Ionization energy
- silicon: 8.15 eV
- astatine: 9.32 eV